Simulation summary

We ran a learned potential, on a structure that the potential relaxed and DFT didn't on tetragonal CsPtTl in No. 129 and found that its mean atomic volume of the structure optimised with a machine-learned potential and not with DFT is 35.61 Å3/atom, its energy of formation ΔEf from a machine-learned interatomic potential at the geometry optimized with that potential rather than DFT is -0.064 eV atom⁻¹ and its ΔE_MLIP vs. competing phases (MLIP-relaxed, not DFT-relaxed) is 75 meV/atom.

When the (110) surface of rock-salt RbH (12.6 Å film) is calculated with HSE06@PBE, the calculated bandgap energy is 3.11 eV. In the lab, bulk RbH (Fm-3m) shows an optical gap of 4.91 eV (at an unstated temperature, by optical transmission).

We ran r²SCAN+rVV10 on monoclinic InC2O4Br3 in No. 12 and found that its calculated minimum vertical gap between the valence and conduction bands is 3.09 eV.

When CoPS in P21/c is calculated with r2SCAN meta-GGA, the modulus of rigidity (G) is 132.7 GPa and the tensile modulus is 312 GPa.

When orthorhombic ScGeSi in No. 63 is calculated with r2SCAN meta-GGA, the V/N is 17.7 Å3/atom.

We ran r2SCAN meta-GGA on monoclinic In3GaS4 in No. 11 and found that its enthalpy of formation is -0.70 eV atom⁻¹.

When tetragonal Gd2Cu3 in No. 139 is calculated with r2SCAN meta-GGA, the D_calc is 8.78 g/cm3, the energy above the lowest-energy combination of other phases is 90 meV/atom, the crystal binding energy relative to isolated atoms is 4.05 eV atom⁻¹ and the electronic DOS g(EF) is 0.57 per eV per atom.

When tetragonal HgPdS2 in No. 88 is calculated with HSE06 hybrid DFT, the calculated minimum vertical gap between the valence and conduction bands is 1.76 eV.

We ran DFT (PBEsol) on rhombohedral Bi in No. 166 (at 1 GPa) and found that its elastic stiffness coefficient c44 is 16.11 GPa, its νH is 0.330, its longitudinal wave velocity of the polycrystalline aggregate is 2.574 km/s, its shear sound speed (polycrystalline) is 1.297 km/s and its elastic Debye temperature θD is 134.1 K. Measurements on Bi (R-3m) find a C44 of 11.5 GPa (at 290 K, by ultrasonic pulse echo overlap, on a single crystal). Measurements on Bi (R-3m) at ambient pressure find a Poisson's ratio of 0.33 (isotropic), a longitudinal speed of sound of 2.18 km/s (plate (bulk) velocity) and a Debye temperature of 119 K (0 K). Measurements on Bi (α-As type, R-3m) at ambient pressure find a transverse speed of sound of 1140 m/s.

We ran r2SCAN meta-GGA on cubic HfMo2O8 in No. 198 and found that its static dielectric constant ε0 is 12.0.

We ran PET-MAD-S 1.6 (machine-learned potential) on tetragonal YScInN3 in No. 107 and found that its enthalpy of formation is -1.35 eV atom⁻¹.

We ran HSE06 hybrid DFT on zavaritskite (BiOF) in P4/nmm and found that its calculated bandgap energy is 4.53 eV. As measured, it has an optical gap of 3.67 eV (from a Tauc plot for an indirect gap, at an unstated temperature, by diffuse reflectance, on a powder).